{"compound": "PdSeO3", "space_group": "C2/m", "method": "r2SCAN+rVV10", "volume [Å³ per atom]": 14.5, "expt.": "PdSeO3 (P21/m): volume = 15.14 Å³/atom (193 K, diffraction)"}
{"compound": "hexagonal zinc monosulfide", "system": "+1.6% uniaxial strain along [0001]", "method": "DFT (PBE)", "volume [Å³ per atom]": 20.4, "expt.": "unstrained ZnS (P63mc): volume = 19.81 Å³/atom (diffraction)"}
{"compound": "FeSi-type PtAl", "method": "EAM (force field)", "volume [Å³ per atom]": 15.3}
{"compound": "titanium(II) hydride", "space_group": "#136", "method": "DFT (PBEsol)", "volume [Å³ per atom]": 7.8, "expt.": "TiH2 (Fm-3m): volume = 7.42 Å³/atom (diffraction)"}